Crystal  Space group  System  Functional  Result  observed
BaCuSbSe3  P21/m  -  GGA-PBEsol  lowest zone-center optical phonon frequency (negative if imaginary) 37.09 1/cm; average lattice thermal conductivity at 300 K 1.119 W/mK; average lattice thermal conductivity of the isotopically pure crystal at 300 K 1.121 W/mK  -
Ba2Ni3F10  C2/m, No. 12  at 300 K  r2SCAN+U  third-order force as a percentage of the second-order force for classical thermal displacements 22; Γ_4ph as a percentage of Γ_total for heat-carrying phonons 23; Wigner coherence term as a percentage of total κ_L 37  -
Mg2ZnO3  Cmc21, No. 36  -  HSE  computed band-gap energy 4.31 eV  -
RbNaCdSnCl6  R3  -  vdW-DF3-opt2  CBM effective mass 0.55 mₑ  -
CuAuSn  I4/mmm, No. 139  -  PBEsol + spin-orbit coupling  electron-phonon coupling parameter λ_ep 0.45; percentage of the electron-phonon coupling constant λ from the three lowest branches 40 %; superconducting critical temperature T_c 0.32 K; T_c (anisotropic) 0.36 K; Tc (McMillan) 0.38 K; critical temperature T_c estimated with the Allen–Dynes equation 0.39 K  -
Rh5PtAl6  Cmmm, No. 65  -  r²SCAN  computed E_g^SOC 0.00 eV  -
NaTi7V7O24(SO4)  P1, No. 1  -  r2SCAN+U  ΔH_f -2.71 eV atom⁻¹  -
Rb2AgBrCl3  Amm2, No. 38  -  r2SCAN+rVV10  V_zz(Rb) 0.58 ×10²¹ V/m²; η_Q(Rb) 0.61; magnitude of the Rb quadrupole coupling constant 1.89 MHz; highest Rb NQR frequency 1.00 MHz; V_zz(Ag) 6.35 ×10²¹ V/m²; η_Q(Ag) 0.12  -
Ti2GaN  R3m, No. 160  -  r²SCAN  400–700 nm absorption cross section per volume of a sphere in water in the small-particle limit 14 μm²/μm³; 700–1350 nm absorption cross section per volume of a sphere in water in the small-particle limit 5.0 μm²/μm³  -
Mn3Pd5  Cmmm, No. 65  (110) slab, MnPd termination above Pd  r²SCAN  WF 3.99 eV  -
LiHg2IO6  R-3, No. 148  -  r2SCAN shifted to the HSE06 gap  computed absorption threshold measured from the band-gap energy 1.07 eV; absorption threshold for vertical transitions at α = 10 μm⁻¹ 3.60 eV; direct absorption coefficient at 589 nm 0.00 per μm; photovoltaic efficiency limit of a 0.5 μm film from direct optical transitions 3.2 %  -
LiHgCl3  Cmc21  -  r2SCAN+rVV10  energy above the convex hull 46 meV atom⁻¹; cohesive energy 2.57 eV atom⁻¹; mass density 4.42 g/cm³; ΔH_f (incl. SOC) -1.306 eV atom⁻¹  -
SrEuAg2Sb2  P-3m1, No. 164  -  r2SCAN+rVV10  d_NN(Ag–Sb) 2.74 angstrom; d_NN(Eu–Ag) 3.39 angstrom; d_NN(Sr–Sb) 3.48 angstrom  -
CsMnI3  P63/mmc, No. 194  -  r2SCAN+U+rVV10  bulk/shear modulus ratio 2.90; longitudinal acoustic velocity 2.19 km/s; transverse sound velocity 1.06 km/s; mean sound velocity v_m 1.20 km/s; θ_D 104 K; minimum lattice thermal conductivity 0.21 W/mK  -
C17H20O  Cc, No. 9  -  r2SCAN+rVV10  electron effective mass in a direction tilted 2 degrees from the c axis 7.3 mₑ; b-axis electron effective mass 10 mₑ  -
1T-TiTe2  -  +0.5% uniaxial strain along [11-20]  rVV10  computed band-gap energy 0.00 eV  unstrained TiTe2 (P-3m1): band gap = 0 eV (metallic, no gap)